Sn2Te3 (space group Pnma); r2SCAN+rVV10; energy of formation: -0.13 eV per atom
Ga4Nb3 (space group Immm, No. 71); DFT-HSE06; energy of formation: -0.27 eV per atom
ordered HgSi0.25Ge0.75 (space group Pmm2, No. 25); DFT-PBEsol; energy of formation: 0.20 eV per atom
Ga2HgTe2S2 (space group C2, No. 5); r2SCAN+rVV10; energy of formation: -0.49 eV per atom
Sn2RuSc (space group Cmcm, No. 63); DFT-r2SCAN; energy of formation: -0.44 eV per atom
SnCr6Mg (space group Cmcm, No. 63); DFT-r2SCAN; energy of formation: 0.01 eV per atom
Y2ScGaN4 (space group Cmmm); DFT-r2SCAN; energy of formation: -1.44 eV per atom
Au5Ge (space group C2, No. 5); DFT-r2SCAN; energy of formation: 0.09 eV per atom
AgNa4Cl5 (space group R-3m, No. 166); DFT-HSE06; energy of formation: -1.67 eV per atom
L12 titanium trialuminide; rev-vdW-DF2; energy of formation: -0.38 eV per atom [lab value: TiAl3 (I4/mmm): formation enthalpy = -148 kJ/mol, or -0.383 eV per atom (at 298 K, by direct reaction calorimetry)]
PdNi3Cr3 (space group C2/m, No. 12); DFT-r2SCAN; energy of formation: -0.01 eV per atom
In2Sc3Te6 (space group C2/m, No. 12); DFT-r2SCAN; energy of formation: -1.07 eV per atom
ordered Hf0.5Zr0.5N (space group P6_3/mmc, No. 194); PET-OMat-S (machine-learned potential); energy of formation: -1.83 eV per atom
AuPbTl2Br6 (space group P-1, No. 2); r2SCAN+rVV10; energy of formation: -0.68 eV per atom
Ni7Mo (space group P-6m2, No. 187); DFT-PBEsol; energy of formation: -0.02 eV per atom
CaSc2O4 (space group Pnma); DFT-r2SCAN; energy of formation: -3.69 eV per atom
C8H20Cl2CoN4O4 (space group P-1, No. 2); r2SCAN+rVV10; energy of formation: -0.27 eV per atom
Na6WO6 (space group R-3); DFT-r2SCAN; energy of formation: -1.98 eV per atom
Pd5RbSb3 (space group Cmcm, No. 63); DFT-r2SCAN; energy of formation: -0.50 eV per atom
Pt3Rb2Se4 (space group Fmmm, No. 69); DFT-PBEsol; energy of formation: -0.65 eV per atom
Fe4Pt6CoNi (space group P4/mmm), 1 + 1 superlattice; DFT-HSE06 (remark: doubtful: it includes the strain energy of another functional's geometry); energy of formation: -0.48 eV per atom
Hf5TiMo2Ga4 (space group Cm); SevenNet-0 (machine-learned potential); energy of formation: -0.41 eV per atom
BiCaSeS (space group R3m, No. 160); RPA@r2SCAN; energy of formation: -1.05 eV per atom
KYP2O6 (space group C2/c); DFT-r2SCAN; energy of formation: -2.76 eV per atom
Al2Rb2P2O (space group C2/m, No. 12); DFT-r2SCAN; energy of formation: -1.33 eV per atom
PtPdSe2 (space group Pmna, No. 53); DFT-r2SCAN; energy of formation: -0.37 eV per atom
BiRb2F7 (space group C2/c, No. 15); DFT-r2SCAN; energy of formation: -2.53 eV per atom
L12 Ir3Ta; TM; energy of formation: -0.68 eV per atom
C22H22MnN8O6S2 (space group P-1, No. 2); r2SCAN+rVV10; energy of formation: -0.26 eV per atom
Al6Ga16In8MgTeO48 (space group C2, No. 5), no spin; r2SCANh; energy of formation: -2.20 eV per atom
ScZn2BiO6 (space group R3, No. 146); DFT-r2SCAN; energy of formation: -1.92 eV per atom
Cu3Ga4 (space group C2/m); DFT-r2SCAN; energy of formation: -0.06 eV per atom